Calculated properties

According to PBE+U, triclinic La4Cu6MnS10 in P-1, triclinic has a Mn spin magnetic moment ms of 4.44 μB. At the vdW-DF-cx level, hausmannite (Mn3O4) shows a Mn spin magnetic moment ms of 3.69 μB. When it is measured, the ordered moment is 4.65 μB (for Mn, the largest, on the Mn²⁺ site, at 4.2 K, by neutron diffraction).